[r²SCAN] manganese vanadium nitride MnVN2 [C2/m]: V/N = 9.3 A^3/atom
[GGA-PBEsol] SrAlSiH [P3m1]: unit cell dimension a = 4.204 Å, unit-cell parameter c = 4.788 Å, mass density = 3.256 g/cm^3, average nearest-neighbour interatomic distance = 2.114 Å, minimum distance from Al to its nearest neighbors = 1.762 Å, distance from Al to its farthest first-shell neighbor = 1.762 Å [measured: a = 4.214, c = 4.952 Å (powder)]
[HSE06] lutetium yttrium tungsten oxide LuYWO6 [P-1]: calculated bandgap = 4.13 eV
[PBE+D3(BJ)] tin zinc oxide SnZnO2 [P4mm], at a pressure of 0.5 GPa: calculated bandgap = 0.00 eV